Calculated properties

r²SCAN+U gives FeZnCs2O4 in I-4, no. 82 a mass per unit volume of 5.21 g/cm3, a ΔE vs. competing phases of 54 meV per atom and a DOS at the Fermi level of 0.06 per eV per atom.
r2SCAN meta-GGA predicts that HgPd5Sb in P4/mmm, no. 123 has a mass per unit volume of 11.64 g/cm3, a ΔE vs. competing phases of 9 meV per atom, a cohesive energy Ec of 3.68 eV/atom and a DOS at the Fermi level of 0.32 per eV per atom.
r2SCAN meta-GGA predicts that Ni3GaAl2 in P-3m1 has a net spin moment of 0.00 μB per atom.
PET-OMAD-S (machine-learned potential) gives BGaAs2 in P-4m2, no. 115 a bulk modulus B of 92 GPa.
r2SCAN meta-GGA gives monoclinic AgSbS2 in C2/c, no. 15 an effective mass of electrons of 0.72 m_e.
r²SCAN+rVV10 predicts that BiCdRaP in P4/nmm, no. 129 has a net spin moment of 0.00 μB per atom.
r2SCAN meta-GGA gives CoLaSi3 in I4mm, no. 107 a mass per unit volume of 5.60 g/cm3, a ΔE vs. competing phases of -5 meV per atom, a cohesive energy Ec of 5.15 eV/atom and a DOS at the Fermi level of 0.37 per eV per atom.
DFT (PBEsol) gives Li2CN2 in I4/mmm (+1.5% biaxial strain in the (001) plane) a mean atomic volume of 11.9 Å³ per atom. Experiment gives unstrained Li2CN2 (I4/mmm) a volume of 11.78 Å³/atom (diffraction).